Simulation summary

rhombohedral InGaSSe (space group R3m), two-dimensional structure, 2L; PBE+D3(BJ); energy of cleavage: 0.32 J/m²
cubic W₃Ru (space group Pm3̄m); WC; calculated E_gap: 0.00 eV
monoclinic Ba₂Hf₂Se₅S (space group P2₁/m); r²SCAN+rVV10; mass of selenium liberated in step 1 relative to initial sample mass: 2.5 %
rhombohedral Ca₂ZrP₂Cl₂ (space group R3̄m); PBE; crystallographic density D_x: 2.81 g cm⁻³; formation energy ΔE_cp relative to the most competing phases: 24 meV atom⁻¹; cohesive energy per atom: 4.60 eV atom⁻¹; total density of states (TDOS) at E_F: 0.05 per eV per atom
tetragonal K₄Li₄TeS₃ (space group I4mm); PET-OMAD-S (machine-learned potential); V/N: 23.1 A^3/atom
half-Heusler VFeSb; r²SCAN+rVV10; net magnetic moment μ: 0.00 μB/atom
trigonal Y₂MgCBr₄ (space group P3̄m1); rev-vdW-DF2; net magnetic moment μ: 0.00 μB/atom
trigonal InAl₃N₄ (space group P3m1); PBEsol; lowest ω_opt(Γ) (< 0 if imaginary): 93.96 cm-1; average lattice thermal conductivity at 300 K: 92.53 W m-1 K-1; lattice thermal conductivity κ_⊥ (normal to c) at 300 K: 119.5 W m-1 K-1; c-axis lattice thermal conductivity at 300 K: 38.59 W m-1 K-1; average lattice thermal conductivity of the isotopically pure crystal at 300 K: 93.05 W m-1 K-1
rhombohedral InGaS₃ (space group R32), neutral antisite indium on the gallium sublattice, pure-element reservoirs, 30-atom supercell; PET-OMat-S+D3(BJ) (machine-learned potential); E_form: -0.07 eV
tetragonal CsNaMn₂As₂ (space group P4mm), double counting: following, kelvin: 600; PBEsol+DMFT at 600 K; proportion of states on the magnetic ions at the poorer edge of the DMFT band gap, defined as 0 if the gap is absent or set by a broad band: 0.0 %
tetragonal ThMn₂SiAs₄ (space group I4̄2m); r²SCAN, averaged at 300 K; average hole effective mass: 0.62 m0
AlB2-type ThAl₂; r2SCAN; V/N: 23.4 A^3/atom [experiment: volume = 23.13 Å³/atom (diffraction)]
tetragonal BaSrTa₂O₆ (space group P4/mmm); r2SCAN; shear modulus: 93 GPa; tensile modulus: 242 GPa
monoclinic Fe(OH)₃ (space group Pc); r²SCAN+U+rVV10; crystallographic density D_x: 3.23 g cm⁻³; formation energy ΔE_cp relative to the most competing phases: 22 meV atom⁻¹ [experiment: Fe(OH)3 (phase not stated): density = 3.12 g/cm³]
tetragonal PdF₄ (space group I4̄); r2SCAN; enthalpy of formation: -1.32 eV atom⁻¹
rhombohedral TlS (space group R3m); r2SCAN; crystallographic density D_x: 7.75 g cm⁻³; formation energy ΔE_cp relative to the most competing phases: 29 meV atom⁻¹; cohesive energy per atom: 2.83 eV atom⁻¹ [experiment: TlS (tetragonal, I4/mcm): density = 7.62 g/cm³]
NbS2Cl2 (space group C2/m); HSEsol; net magnetic moment μ: 0.00 μB/atom
HfTa2C3 (space group I4/mmm); r2SCAN; lowest ω_opt(Γ) (< 0 if imaginary): 139.4 cm-1
AuCl (space group P42/ncm); r2SCAN; hole effective mass in the heaviest direction: 21.98 m0; separation ΔE between the top valence band and the next lower band at the hole band edge: 0.00 eV; minimum interband spacing to the next-higher band over near-edge electron states: 0.54 eV; smallest energy separation to the next band among states near the valence band maximum: 0.00 eV; average in-plane hole effective mass (r2SCAN): 0.50 m0
LiPd2Cu (space group Fm-3m); r2SCAN; V/N: 13.1 A^3/atom
hexagonal NaBaP (space group P6̄2m); G₀W₀@r²SCAN; minimum direct band gap E_g (G0W0 on r2SCAN): 1.82 eV; difference between the direct and fundamental band gaps (G0W0 from r2SCAN): 0.00 eV
cubic CsK₂P (space group Fm3̄m); PBEsol; V/N: 32.6 A^3/atom
monoclinic Sr₂MnTeO₆ (space group C2/m); r²SCAN+U; net magnetic moment μ: 0.00 μB/atom
tetragonal LaOI (space group P4/nmm); PBEsol; ε(0): 12.4
Bi2O2BrCl (space group Imma), sheet, 1 layer; PBE+D3(BJ); energy of cleavage: 0.35 J/m²
hexagonal CsK₂Lu₃O₆ (space group P6₃/mmc); HSE06; net magnetic moment μ: 0.00 μB/atom
Si-I, pressure: 1.5 GPa; PBEsol; ε(0): 13.3 [experiment: Si (Fd-3m) at ambient pressure: static permittivity = 11.8 (pure)]
rhombohedral KCuS (space group R32); HSE06; calculated E_gap: 3.13 eV
tetragonal NiRu (space group P4/mmm); PET-OMat-S (machine-learned potential); V/N: 12.3 A^3/atom
hexagonal CuVO₂ (space group P6₃/mmc); r2SCAN; crystallographic density D_x: 5.52 g cm⁻³; formation energy ΔE_cp relative to the most competing phases: 120 meV atom⁻¹; cohesive energy per atom: 5.42 eV atom⁻¹
Ni2Au7Ga3 (space group Pmmm); r2SCAN; enthalpy of formation: -0.14 eV atom⁻¹
SrCaIBr3 (space group P21); r2SCAN; enthalpy of formation: -2.23 eV atom⁻¹